{"formula": "CaOBr", "sg": "C2/m", "case": "sheet, 1 layer", "xc": "MACE-MPA-0+D3(BJ) (machine-learned potential)", "formation energy [eV/atom]": -2.30}
{"formula": "ZrO2", "sg": "Pca21", "case": "electrons", "xc": "r2SCAN+SOC", "Seebeck coefficient at 600 K (doping 1e+18 per cm³) [μV/K]": -821, "Seebeck coefficient at 600 K (doping 1e+19 per cm³) [μV/K]": -623, "Seebeck coefficient at 600 K (doping 1e+20 per cm³) [μV/K]": -425, "Seebeck coefficient at 600 K (doping 1e+21 per cm³) [μV/K]": -229}
{"formula": "Sc4Rh2CuIn", "sg": "R-3m, no. 166", "xc": "r2SCAN", "colour CIELAB (L*)": 63, "colour CIELAB (a*)": 4, "colour CIELAB (b*)": -5, "colour CIELAB (C*)": 7}
{"formula": "BiVO4", "sg": "P21/c", "xc": "r2SCAN", "density [g/cm³]": 5.84, "energy above competing phases [meV/atom]": 51, "cohesive energy [eV/atom]": 5.12, "expt.": "BiVO4 (pucherite, Pbcn): density 6.57 g/cm³"}
{"formula": "ordered Mg0.8Cd0.2S", "sg": "I-4m2, no. 119", "xc": "Boltzmann equation in r2SCAN", "share of the lattice thermal conductivity that is tunnelling between modes at 300 K by the Boltzmann equation in r2SCAN [%]": 1.12, "ratio of the best direction's lattice thermal conductivity to the worst's at 300 K by the Boltzmann equation in r2SCAN": 2.55, "lattice thermal conductivity in its worst direction at 300 K by the Boltzmann equation in r2SCAN [W/(m K)]": 5.96, "mean width of the phonons, as a share of their frequency, at 300 K by the Boltzmann equation in r2SCAN [%]": 0.93, "mean lattice thermal conductivity in r2SCAN at 300 K [W/(m K)]": 12.1}
{"formula": "YFeF6", "sg": "Fm-3m, no. 225", "xc": "r2SCAN+U", "energy above hull [meV/atom]": 59, "density [g/cm³]": 3.10}
{"formula": "Ru3RhAl4", "sg": "P4/mmm", "xc": "HSE06", "density of states within about 0.2 eV of the Fermi level [states/eV per atom]": 0.473}
{"formula": "AlB4N5", "sg": "I-4, no. 82", "case": "ε_[001] = +3%, uniaxial", "xc": "HSE06", "lattice constant a [Å]": 5.881, "lattice constant c [Å]": 3.892, "density [g/cm³]": 3.460, "mean distance to the nearest neighbour [Å]": 1.596, "shortest distance from N to its first shell of neighbours [Å]": 1.563, "longest distance from N to its first shell of neighbours [Å]": 1.625}
{"formula": "BaMgAsH", "sg": "P3m1, no. 156", "xc": "DD-RSH-CAM", "calculated band gap [eV]": 2.52}
{"formula": "Sr2GaSiP", "sg": "P21/m", "xc": "r2SCAN+rVV10", "mean Bader charge (Sr) [e]": 1.41, "mean Bader charge (Ga) [e]": 0.00, "mean Bader charge (Si) [e]": -1.21, "mean Bader charge (P) [e]": -1.62}
{"formula": "Ag3GeS4", "sg": "I-42m", "xc": "r2SCAN", "wavelength (dip in reflectance) [nm]": 720, "reflectance (dip in reflectance) [%]": 7}
{"formula": "ScRuAl2", "sg": "P21/m, no. 11", "xc": "r2SCAN", "nearest neighbours (Ru–Al) [Å]": 2.53, "nearest neighbours (Sc–Ru) [Å]": 2.65}
{"formula": "beta-Ga2O3", "sg": "C2/m", "xc": "r2SCAN", "magnetic moment [μB/atom]": 0.00}
{"formula": "Rb3PrO3", "sg": "Imma", "xc": "r2SCAN", "mean Bader basin volume (Rb) [Å³]": 28.1, "mean Bader basin volume (Pr) [Å³]": 21.1, "mean Bader basin volume (O) [Å³]": 19.4}
{"formula": "Sr2VO(PO4)2", "sg": "Cc, no. 9", "xc": "Boltzmann equation in r2SCAN+U", "remark": "without scattering by spins", "ratio of the best direction's lattice thermal conductivity to the worst's at 300 K by the Boltzmann equation in r2SCAN+U": 1.30, "lattice thermal conductivity in its worst direction at 300 K by the Boltzmann equation in r2SCAN+U [W/(m K)]": 1.70, "mean lattice thermal conductivity in r2SCAN+U at 300 K [W/(m K)]": 1.92}
{"formula": "Sc4TiN5", "sg": "C2/m, no. 12", "xc": "r2SCAN", "magnetic moment [μB/atom]": 0.00}
{"formula": "FeAl3", "sg": "P42/mnm, no. 136", "xc": "r2SCAN", "band edge's slope at 300 K (valence edge at a fixed lattice) [meV/K]": 0.07, "band edge's zero point shift (valence edge at a fixed lattice) [meV]": 22, "band edge's shift at 300 K (valence edge at a fixed lattice) [meV]": 36}
{"formula": "Sr4SbTe2Cl", "sg": "I4/mmm, no. 139", "case": "+1.2% (100) biaxial strain", "xc": "SevenNet-0+D3(BJ) (machine-learned potential)", "volume [Å³/atom]": 36.1}
{"formula": "BaYS2", "sg": "R3m, no. 160", "xc": "r2SCAN+rVV10", "field gradient Vzz (Ba) [×10²¹ V/m²]": -13.5, "field gradient's asymmetry (Ba)": 0.00, "quadrupole coupling size (Ba) [MHz]": 77.2, "highest NQR line (Ba) [MHz]": 38.6, "field gradient Vzz (Y) [×10²¹ V/m²]": 0.34, "field gradient's asymmetry (Y)": 0.00}
{"formula": "Sr2UNpO6", "sg": "P21/c, no. 14", "xc": "r2SCAN+U", "calculated least direct gap [eV]": 1.02, "calculated band gap with spin-orbit coupling [eV]": 0.86}
{"formula": "ScCu3Zn9", "sg": "C2/m", "xc": "r2SCAN", "resistivity times mean free path along worst axis [×10⁻¹⁶ Ω m²]": 12.6}
{"formula": "Y3ThN4", "sg": "Cmmm, no. 65", "xc": "r2SCAN", "bulk modulus [GPa]": 171}
{"formula": "Na2Al2As3", "sg": "P21/c, no. 14", "case": "+2.4% (010) biaxial strain", "xc": "HSE06", "lattice constant a [Å]": 13.44, "lattice constant b [Å]": 6.657, "lattice constant c [Å]": 14.82, "density [g/cm³]": 3.254, "mean distance to the nearest neighbour [Å]": 2.621, "shortest distance from Al to its first shell of neighbours [Å]": 2.447, "expt.": "Na2Al2As3 (P21/c): a = 13.114, b = 6.71, c = 14.448 Å (diffraction structure determination, on the paper's own axes)"}
{"formula": "C16H14N4O3S", "sg": "P-1, no. 2", "xc": "r2SCAN+rVV10", "nearest neighbours (H–N) [Å]": 1.01, "nearest neighbours (C–H) [Å]": 1.08, "nearest neighbours (O–N) [Å]": 1.23, "nearest neighbours (C–N) [Å]": 1.31, "nearest neighbours (C–O) [Å]": 1.35, "nearest neighbours (C–C) [Å]": 1.38}